Calculated properties

ordered Na0.5Li0.5HgAs (P-3m1), temperature: 300 by a constant relaxation time in r2SCAN with spin-orbit coupling → Seebeck coefficient without doping at 300 K -31 μV/K
TiSe2O7 (P3) by r2SCAN+rVV10 → lowest optical vibration 95 cm⁻¹, highest vibration at Γ, with the longitudinal shift 992 cm⁻¹, total width of the hyperbolic ranges 372 cm⁻¹, lowest polar vibration 95 cm⁻¹
lithium cadmium vanadium oxide LiCdVO4 (Cmcm) by r2SCAN+U → volume 12.3 Å³/atom
CuNi2S4 (Fd-3m) by r2SCAN+rVV10 → energy of formation -0.45 eV/atom
(11-20) ordered Mg0.5Zn0.5S0.5Se0.5 surface (P3m1), slab thickness = 12.1 Å by revPBE+D3(BJ) (remark: doubtful: it includes the strain energy of another functional's geometry) → surface energy 0.59 J/m2
rock-salt NaBr by PBEsol+D3(BJ) → volume 24.5 Å³/atom; vs lab value: volume = 26.65 Å³/atom (305 K, diffraction)
Pd-Cd-Tl compound Pd3CdTl2 (P6/mmm) by phonons alone in PBEsol, at 300 K → mean free path of electrons at 300 K 14.4 nm
Tl3VSe4 (I-43m), temperature: 600, doping: 21 by a relaxation time of 10 fs in r2SCAN with spin-orbit coupling → peak power factor with electrons at 600 K for 10 fs 37.8 μW/(cm K²), peak power factor with holes at 600 K for 10 fs 58.1 μW/(cm K²)